In experiments on ThSiTe (tetragonal, P4/nmm), the density is 7.97 g/cm³ (powder, directly measured). When ThSiTe (I4/mmm, #139) is calculated with r2SCAN+rVV10, the ρ is 8.08 g/cm^3, the formation energy ΔEcp relative to the most competing phases is 30 meV atom⁻¹, the cohesive energy is 5.58 eV per atom and the D(EF) is 0.20 per eV per atom.
When KMn2Ti2O7 (Imm2) is calculated with r2SCAN+U, the average volume per atom is 12.6 Å^3/atom.
When intermetallic ZrRhZn4 (F-43m, #216) is calculated with r²SCAN, the nearest-neighbour Zn–Zn distance is 2.49 Å, the nearest-neighbour bond length d(Rh–Zn) is 2.93 Å and the nearest-neighbour bond length d(Zr–Zn) is 2.93 Å.
When the sodium chromium oxide Na4Cr2O5 (Fddd, #70) is calculated with PBE+U, the magnetic moment per atom is 0.00 μB per atom.
When p-type transport in silver bismuth scandium selenide Ag2BiScSe4 (P2/m, #10) is calculated with HSE06+SOC, the highest power factor normalised by the relaxation time at room temperature with a Seebeck coefficient of magnitude no less than 100 microvolts per K is 3.6 ×10¹⁰ W/(m K² s).
We ran r2SCAN and r2SCAN+rVV10 on Ba2Ca2SbAsO (I4mm) (remark: signs depend on the cell's orientation) and found that its electrooptic constant r13 is 4.13 pm/V, its electrooptic constant r33 is -0.87 pm/V and its electrooptic constant r51 is 0.79 pm/V.
We ran r²SCAN on orthorhombic CoTe2 (Pnnm, #58) and found that its lightness (L*) is 73, its CIELAB a* is 1, its b* coordinate in CIELAB colour space is 1 and its CIELAB chroma C* is 2.
We ran r2SCAN+SOC on p-type transport in Na2Si2O5 (P21/c, #14) (remark: The holes are so heavy that they may hop rather than move in bands, which the calculation assumes) and found that its Seebeck coefficient at room temperature and a carrier concentration of 1e+18 cm⁻³ is 794 μV K⁻¹, its Seebeck coefficient at room temperature and a carrier concentration of 1e+19 cm⁻³ is 596 μV K⁻¹, its Seebeck coefficient at room temperature and a carrier concentration of 1e+20 cm⁻³ is 397 μV K⁻¹ and its Seebeck coefficient at room temperature and a carrier concentration of 1e+21 cm⁻³ is 196 μV K⁻¹.
When Ag3In4 (P6/mmm) is calculated with r²SCAN, the nearest-neighbour In–In distance is 2.75 Å, the nearest-neighbour Ag–Ag distance is 2.82 Å and the nearest-neighbour bond length d(Ag–In) is 3.14 Å.
When As2Se3(010) (P21/c) deposited on ThOTe(001) (P4/nmm) is calculated with r2SCAN+rVV10, the W_sep is 0.31 J m⁻², the minimum distance across the interface d_min is 3.59 Å and the interface dipole is -0.01 eV.
When chalcopyrite In0.5Al0.5As is calculated with r2SCAN+rVV10, the % change in a per 1% change in cell volume is 0.34 and the Δc/c (%) per 1% ΔV/V is 0.33.
When Ir3Ga (I4/mmm) is calculated with r²SCAN, the shear modulus is 132 GPa, the E is 345 GPa, the Poisson's coefficient ν is 0.31, the ρ is 19 g/cm^3, the K is 304 GPa and the universal anisotropic index is 0.37.
When intermetallic Fe3Co5 (P4mm, #99) is calculated with vdW-DF2, the near-Fermi-level density of states (DOS, window half-width ≈ 0.4 eV) is 1.079 states/eV per atom, the spin polarization near EF is -62.86 % and the largest atomic spin magnetic moment is 2.632 μB.
We ran r²SCAN on CaSbF5 (C2/c, #15) and found that its Sb quadrupolar coupling constant CQ (absolute value) is 342 MHz and its highest Sb NQR frequency is 95.6 MHz.
We ran r²SCAN on ScO (Pmmn) and found that its Drude plasma frequency is 2.29 eV, its square root of the mean-square Fermi velocity is 3.72 ×10⁵ m/s, its ρ·λ is 35.1 ×10⁻¹⁶ Ω m², its minimum plasma frequency is 1.53 eV, its largest principal plasma frequency is 2.81 eV and its resistivity–mean free path product along the best axis is 23.2 ×10⁻¹⁶ Ω m².
When US2Cl2 (C2/m, #12) is calculated with r2SCAN+rVV10, the in-plane effective electron mass m*e,∥ is 18 m_0, the electron DOS mass mde is 9.2 m_0, the effective DOS Nc (T = 300 K) is 7.1e+20 cm⁻³, the energy separation to the next conduction band of the same spin is 0.00 eV, the valence-band density-of-states effective mass is 28 m_0 and the effective density of states at the valence band edge at room temperature is 3.8e+21 cm⁻³.
When the magnesium titanium oxide Mg6TiO8 (Fm-3m, #225) (at 600 K) is calculated with r²SCAN, the phonon frequency at which cumulative κ_lat reaches 50% of the total is 115 cm^-1 and the phonon frequency at which cumulative κ_lat reaches 90% of the total is 347 cm^-1.
We ran r²SCAN on Sr(SCN)2 (C2/c) and found that its ρ is 2.52 g/cm^3, its formation energy ΔEcp relative to the most competing phases is 144 meV atom⁻¹ and its cohesive energy is 5.21 eV per atom.
In experiments on unstrained Pb9Sb8S21 (C2/c), the band gap is 1.5 eV (powder, diffuse reflectance absorption edge). When Pb9Sb8S21 (C2/c, #15) (+2.25% shear strain between [100] and [010]) is calculated with HSE, the calculated band gap is 2.20 eV.
In the lab, Bi2Se3 (R-3m) shows an electron mass of 0.124 m_e (in the basal plane, cyclotron mass, B parallel to c). We ran r2SCAN+rVV10 on the bismuth selenide Bi2Se3 (C2/m, #12) and found that its electron effective mass along an axis tilted 20 degrees from [10−1] is 0.17 m_0, its electron effective mass along b is 0.24 m_0 and its electron effective mass along an axis tilted 2 degrees from [101] is 0.73 m_0.
In the lab, AgGaO2 (Pna21) shows a volume of 13.59 Å³/atom (293 K, diffraction). We ran r2SCAN+rVV10 on alpha-AgGaO2 and found that its average volume per atom is 11.9 Å^3/atom.
When F at the O position (F_O) in amorphous O-La (40 at.% La, balance O) (mean over sites) is calculated with r²SCAN (remark: the same calculation in HSE06 failed its lab check; a learned potential made the glass), the (+1/0) level relative to the valence band maximum is 3.23 eV, the acceptor ionization energy (0/−1) is 3.44 eV and the (+1/−1) level relative to the valence band maximum is 3.34 eV.
We ran r2SCAN+rVV10 on amorphous Se0.56Ge0.27Te0.17 (remark: a learned potential made the glass) and found that its harmonic heat capacity at 100 K is 0.203 J/g·K, its harmonic heat capacity at 150 K is 0.241 J/g·K, its harmonic heat capacity at 200 K is 0.260 J/g·K, its harmonic heat capacity at 250 K is 0.270 J/g·K, its harmonic heat capacity at room temperature is 0.276 J/g·K and its harmonic heat capacity at 400 K is 0.283 J/g·K.
We ran r2SCAN with HSE06 band edges on a vacant S site (Va_S) in Cu2ZnGeSe2S2 (Pmn21, #31) (site 2a at 0 0.34 0.11, in the growth that favours it most) (remark: further charges may be stable) and found that its E_form at the VBM (q = 0) is 1.69 eV.
We ran MACE-MPA-0 (machine-learned potential) on RhSbTe (Pmn21, #31) and found that its bulk elastic modulus is 100 GPa.
We ran r2SCAN+SOC on intermetallic CoNi5Rh2 (Pbam, #55) and found that its m_orb(Co) for M ∥ a is 0.076 μB and its orbital magnetic moment of cobalt with spins along the b axis is 0.081 μB.
We ran HSE12s on wollastonite-type CaGeO3 and found that its calculated band gap is 5.72 eV.
When the calcium copper indium silicide Ca3CuIn3Si2 (P-62m, #189) is calculated with r²SCAN, the real dielectric function ε1(633 nm) is 6.8 and the imaginary part of the dielectric function at 633 nm is 30.
When zircon-type HoAsO4 is calculated with r²SCAN, the one-dimensional r.m.s. amplitude of vibration of holmium atoms at 0 K is 0.029 Å, the one-dimensional r.m.s. amplitude of vibration of arsenic atoms at 0 K is 0.033 Å and the one-dimensional r.m.s. amplitude of vibration of oxygen atoms at 0 K is 0.058 Å.
We ran r2SCAN+rVV10 on the cobalt sulfide CoS (C2/m, #12) and found that its resistivity–mean free path product along the worst axis is 688 ×10⁻¹⁶ Ω m².
When MnFe2Co3 (P4/mmm) is calculated with r²SCAN, the vibrational free energy F_vib at T = 50 K is 44 meV atom⁻¹, the vibrational free energy F_vib at T = 100 K is 43 meV atom⁻¹, the vibrational free energy F_vib at T = 200 K is 32 meV atom⁻¹, the vibrational free energy F_vib at T = 298 K is 12 meV atom⁻¹, the vibrational free energy F_vib at T = 600 K is -91 meV atom⁻¹ and the vibrational free energy F_vib at T = 1000 K is -287 meV atom⁻¹.
We ran r²SCAN on the sodium copper tin sulfide NaCuSnS3 (P21/m, #11) and found that its Cu 3d orbital occupancy per atom is 9.7, its barycentre of the filled part of the Cu 3d band referenced to the valence band edge Ev is -2.07 eV, its Sn 5s orbital occupancy per atom is 1.2, its barycentre of the filled part of the Sn 5s band referenced to the valence band edge Ev is -8.72 eV, its Sn 5p orbital occupancy per atom is 1.9 and its S 3p orbital occupancy per atom is 4.8.